MS0 predicts that a sheet of TiSn3Se8 (+0.75% uniaxial strain in its plane, at right angles to a shortest lattice vector) has a calculated smallest direct gap of 0.899 eV.
optB86b-vdW gives CSe₂ (P4₂/mnm) (2 GPa) a calculated smallest direct gap of 1.798 eV.
HSE06 hybrid DFT predicts that wurtzite GaP (P6₃mc) has a calculated smallest direct gap of 2.217 eV. Experiment gives GaP (P63mc) a band gap of 2.19 eV (nanostructure, film, 10 K, photoluminescence excitation).
DFT (PBEsol) gives Ba₂MgF₆ (I4/mmm) a calculated smallest direct gap of 6.908 eV.
HSE06 hybrid DFT gives the (110) surface plane of Ba₃In₂As₄ (C2/m) (thickness t = 12.5 Å) a calculated smallest direct gap of 1.293 eV.
HSE06 hybrid DFT predicts that Li₃YAs₂ (P3̄m1) has a calculated smallest direct gap of 1.780 eV, a hole mass (harmonic mean over directions) of 0.270 m_e, a shear modulus (Hill average) of 49.62 GPa, a Young's modulus (Hill average) of 116.2 GPa, an elastic constant C11 of 133.5 GPa and an elastic constant C12 of 25.68 GPa.
HSE06+D3(BJ) predicts that WSCl₄ (P1̄) (0.5 GPa) has a calculated smallest direct gap of 2.726 eV.
SG4 gives ordered Mg₀.₅Zn₀.₅Te (I4̄2d) (under biaxial strain of -0.5% in the (110) plane) a calculated smallest direct gap of 1.811 eV.
r2SCAN meta-GGA gives ordered Ga₀.₈Al₀.₂P₀.₈As₀.₂ (Imm2) a calculated smallest direct gap of 1.748 eV.
r2SCAN meta-GGA gives Ba₂TlPCl₂ (P6̄m2) a calculated smallest direct gap of 0.865 eV.
AM05 predicts that MgCd₅Te₆ (C222) has a calculated smallest direct gap of 1.077 eV.
HSE06+D3(BJ) predicts that ZrPtSSe3 (P3m1) has a calculated smallest direct gap of 1.349 eV.
GW (G0W0@r2SCAN) predicts that Y₃NbO₇ (Cmcm) has a calculated smallest direct gap of 4.908 eV.
PBEsol+D3(BJ) gives C₆F₈O₄ (P1̄) a calculated smallest direct gap of 3.010 eV.
HSE06 hybrid DFT gives BeZn₂Te₃ (P3m1) a calculated smallest direct gap of 2.690 eV.
DD-RSH-CAM gives TeAsCl (P6₃mc) (+2.4% strain along the [11̄00] axis, no transverse cell relaxation) a calculated smallest direct gap of 1.750 eV.
HSE06+D3 gives XeF₂ (I4/mmm) a calculated smallest direct gap of 4.829 eV and a hole mass (harmonic mean over directions) of 1.792 m_e.
HSE06 hybrid DFT predicts that KLuIn₂Br₆ (R3) has a calculated smallest direct gap of 4.444 eV, a hole mass (harmonic mean over directions) of 1.873 m_e, a shear modulus (Hill average) of 3.25 GPa, a Young's modulus (Hill average) of 8.93 GPa, an elastic constant C11 of 18.93 GPa and an elastic constant C12 of 14.16 GPa.
DD-RSH-CAM gives ordered NaBeP₀.₅As₀.₅ (P6̄m2) a calculated smallest direct gap of 2.330 eV.
MGGAC gives Sn₃Br₄I₂ (P3̄m1) (under biaxial strain of -1% in the (0001) plane) a calculated smallest direct gap of 2.373 eV.
r2SCAN meta-GGA predicts that Bi₂ScO₄F (C2/m) (cell parameters taken from Bi₂TlO₄F) has a calculated smallest direct gap of 2.984 eV.
HSE06 hybrid DFT predicts that Rb3VSeTe3 (R3m) has a calculated smallest direct gap of 1.607 eV and a hole mass (harmonic mean over directions) of 0.872 m_e.
evGW0@r2SCAN gives bismuthinite (Bi₂S₃) (Pnma) (under biaxial strain of -0.75% in the (100) plane) a calculated smallest direct gap of 1.941 eV. Experiment gives Bi2S3 (Pnma) a smallest direct gap of 1.7 eV (electrodeposited film).
HSE06 hybrid DFT predicts that GaSbO₄ (C2/m) has a calculated smallest direct gap of 3.334 eV.
HSE06 hybrid DFT gives ordered In₀.₂₅Al₀.₇₅P₀.₇₅As₀.₂₅ (P3m1) a calculated smallest direct gap of 2.382 eV.
r2SCAN meta-GGA predicts that NaCaMgInBr₆ (R3) has a calculated smallest direct gap of 3.527 eV.
PBEsol+SOC gives a two-dimensional structure of PbAt₂ a calculated smallest direct gap of 1.078 eV.
DD-r2SCANH gives CsNa₂BN₂ (I4/mmm) a calculated smallest direct gap of 4.772 eV.
HSE06 hybrid DFT gives In₃GaAl₂Sb₅P (Cm) (cell parameters taken from In₃GaAl₂As₅P) a calculated smallest direct gap of 1.496 eV and a median energy of the optical transitions of 4.524 eV.
r2SCAN+D3(BJ)-ATM predicts that brookite (TiO₂) ([100], [001] shear strain component = +2.25%) has a calculated smallest direct gap of 2.737 eV. In the lab, unstrained TiO2 (brookite, Pbca) shows a band gap of 3.0 eV.
HSE06 hybrid DFT predicts that GeCl₂ (P2₁2₁2₁) has a calculated smallest direct gap of 3.401 eV.
r2SCAN-L gives BaBi2Al2O7 (R32) (-3% uniaxial strain along [0001], other dimensions held) a calculated smallest direct gap of 3.437 eV.